Task: estimate the HSE06 result for Zn2Sn3Te5 [R3m, No. 160].
Answer: theoretical direct gap Eg^dir 0.75 eV and theoretical band gap with SOC 0.61 eV

Task: estimate the r²SCAN result for KAg2(SeO3)2 [P-1, No. 2].
Answer: nearest-neighbour bond length d(Se–O) 1.67 Å, nearest-neighbour bond length d(Ag–O) 2.26 Å and nearest-neighbour bond length d(K–O) 2.57 Å

Task: estimate the r²SCAN with spin–orbit coupling result for p-type transport in olivine LiMgAsO4.
Answer: Seebeck coefficient S at T = 600 K and doping concentration 1e+18 cm⁻³ 750 μV/K, Seebeck coefficient S at T = 600 K and doping concentration 1e+19 cm⁻³ 552 μV/K, Seebeck coefficient S at T = 600 K and doping concentration 1e+20 cm⁻³ 355 μV/K and Seebeck coefficient S at T = 600 K and doping concentration 1e+21 cm⁻³ 171 μV/K

Task: estimate the MACE-MPA-0 (machine-learned potential) result for Mn2Ni3 [I4/mmm, No. 139] (remark: not the ground state; doubtful: it relaxed to a cell whose proportions differ from the given one's by over 8%).
Answer: formation energy from the elements -0.04 eV/atom

Task: estimate the HSE06 result for an arsenic substitutional on tin (As_Sn) in 4H-SnS2 (1 of 8 replaced) (remark: doubtful).
Answer: theoretical widest band gap in the vicinity of the Fermi level 0.467 eV, total magnetic moment per cell 0.500 Bohr magnetons and largest local spin magnetic moment μ_spin 0.058 Bohr magnetons
As measured, undoped SnS2 (4-layer polytype, P63mc) has a band gap of 2.22 eV (optical absorption).

Task: estimate the r²SCAN result for double perovskite NaLa2IrO6.
Answer: energy offset ΔE to the next same-spin valence band 0.00 eV

Q: What does r²SCAN+rVV10 give for the AgCl(100) [Fm-3m]/ZnSe(110) [F-43m] interface?
A: The work of separation (WoS) is 0.619 J m-2, the minimum distance across the interface d_min is 2.41 Å and the interfacial dipole energy is -0.586 eV.

Q: What does HSE06 give for BaCa2CdBr8 [P2/m, No. 10]?
A: The theoretical Eg is 4.37 eV.